Calculated properties

crystal, symmetry, system, theory, remark, result, expt.
Cs2RbInP2, Ibam, interstitial H, DFT-HSE06, -, (1+/1-) defect level above the top of the valence band 1.17 eV; (1+/1-) defect level below the bottom of the conduction band 0.39 eV, -
benitoite-type BaSi4O9, -, -, DFT-r2SCAN, -, d_NN(Si–O) 1.60 Å; d_NN(Ba–O) 2.77 Å, -
InSnSe, I4/mmm, -, r²SCAN+rVV10, -, atomic volume 26 Å^3/atom, -
BaPd2In2Ga, P4/mmm, -, DFT-r2SCAN, -, reflectivity (450 nm) 52 %; reflectivity (550 nm) 60 %; reflectivity (633 nm) 59 %; reflectivity (650 nm) 58 %, -
β-Ga2O3/β-AlIn0.5Ga0.5O3 heterostructure (substrate: β-AlIn0.5Ga0.5O3(−201)), -, -, a dielectric-dependent hybrid+SOC, -, CBM of β-AlIn0.5Ga0.5O3 relative to β-Ga2O3 0.408 eV; computed band gap of β-Ga2O3 4.869 eV; computed band gap of β-AlIn0.5Ga0.5O3 5.141 eV, -
CaHfN2, Imma, P-1 ordering, DFT-HSE06, doubtful, computed VBM–CBM gap 0.3 eV, -
YAu2Ga2, I4/mmm, -, DFT-r2SCAN, -, unscreened plasma energy of the conduction electrons 6.12 eV; smallest principal Drude plasma energy ħω_p 5.74 eV; ħω of the lowest plasmon 13.56 eV; −Re(ε)/Im(ε) at a wavelength of 633 nm 0.55; α_s (opaque sample) 35 %; daylight transmission at 10 nm thickness 38 %, -
CaGaAlSe4, Cmcm, -, DFT-PBEsol, doubtful, average high-frequency dielectric constant 6.247; orientationally averaged refractive index in the long-wavelength limit 2.499, -
two-layer MgCu3Cl2(OH)6, -, -, r²SCAN+rVV10, -, energy per unit area required to separate the layers 0.729 J/m2; interlayer shear force constant per unit area 48.4 GPa/nm; vertical gap between the layers' outermost atomic centres 1.506 Å, -
amorphous N0.52Si0.48 (2.627 g/cm3), -, -, r²SCAN+rVV10, a learned potential made the glass, Young modulus 195.091 GPa; average bond length d_avg 1.817 Å; energy of formation ΔE_f -0.866 eV/atom; pressure P -6.415 GPa, -
amorphous As8Se57Te35, -, -, r²SCAN with HSE06's shift, a learned potential made the glass, optical constant n at 1550 nm 3.790, -
chalcopyrite MgSiAs2, I-42d, -, HSE06+D3, -, computed VBM–CBM gap 1.7 eV, band gap = 1.83 eV